Compound & Space group & System & Theory & Remark & Result & observed \\
\hline
KAg$_{3}$BaS$_{3}$ & P$\bar{6}$c2 & - & HSE06 & - & calculated electronic band gap 2.78 eV & - \\
zinc-blende BP & F-43m & -3% biaxial strain in the (001) plane & PBE0 & - & calculated electronic band gap 2.40 eV & unstrained BP (F-43m): band gap = 2.0 eV (300 K) \\
La2GaI2 & R-3m & - & r²SCAN+D3 & - & volumetric mass density 5.39 g/cm^3; decomposition energy (negative if stable) 117 meV/atom; density of states at the Fermi energy 0.48 per eV per atom & - \\
ordered AlSb$_{0.5}$P$_{0.5}$ & P$\bar{4}$m2 & - & PBE & - & S-wave velocity of the polycrystalline material 3.260 km s⁻¹; Debye temperature Θ$_{D}$ from the average sound velocity 368.0 K & - \\
niobium-doped WS$_{2}$ with a dopant concentration of 10^18 cm⁻³, grown at 900 °C and anion share 0.95 & - & - & r²SCAN & in holes, at the solubility limit & log10 of the doping limit in cm⁻³ 20.65 & - \\
CdZnSSe & P3m1 & - & PBEsol & - & G$_{H}$ 21.03 GPa; E$_{Hill}$ 56.52 GPa; second-order elastic constant C$_{11}$ 84.72 GPa; second-order elastic constant C$_{12}$ 45.75 GPa; second-order elastic constant C$_{13}$ 41.92 GPa & - \\
YbAg3 & Pmmn & - & PBE & - & volumetric mass density 9.88 g/cm^3; decomposition energy (negative if stable) 28 meV/atom; cohesive energy 2.55 eV atom⁻¹; density of states at the Fermi energy 0.74 per eV per atom & - \\
Pb$_{3}$W$_{2}$Tc$_{2}$O$_{13}$ & P1 & - & r²SCAN+U & - & volumetric mass density 8.10 g/cm^3; decomposition energy (negative if stable) 14 meV/atom & - \\
Na$_{6}$MgO$_{4}$ & P6$_{3}$mc & - & r2SCAN & - & volumetric mass density 2.62 g/cm^3; decomposition energy (negative if stable) 13 meV/atom; cohesive energy 3.41 eV atom⁻¹ & - \\
wurtzite CdSe & P63mc & at 1 GPa & rSCAN & - & volume 28.2 Å³/atom & CdSe (P63mc) at ambient pressure: volume = 28.05 Å³/atom (diffraction) \\
PdBe$_{2}$ & P6$_{3}$/mmc & - & r2SCAN & - & volumetric mass density 6.91 g/cm^3; decomposition energy (negative if stable) 34 meV/atom; cohesive energy 4.31 eV atom⁻¹; density of states at the Fermi energy 0.27 per eV per atom & - \\
AgScTh$_{2}$Se$_{6}$ & P2$_{1}$/c & - & HSE06 & - & calculated direct gap E$_{g}$^dir 1.54 eV & - \\
cesium thallium trichloride & Fm$\bar{3}$m & - & HSE06 & - & calculated direct gap E$_{g}$^dir 2.31 eV & - \\
chromium monoselenide & P4/nmm & - & r²SCAN+rVV10 & - & maximum local magnetic moment 3.39 Bohr magnetons; μ$_{0M}$ 0.00 T; energy change from FM to the most stable non-FM ordering -111 meV per magnetic atom & CrSe (P63/mmc): ordered moment = 2.9 μB (powder, for Cr, in the basal plane, neutron diffraction) \\
Ni$_{5}$O$_{6}$ & Cm & - & r²SCAN+U & - & formation energy -0.97 eV atom⁻¹ & - \\
BaCdS$_{2}$ & Pnma & - & an optimally tuned hybrid with spin-orbit coupling & - & calculated electronic band gap 3.22 eV & - \\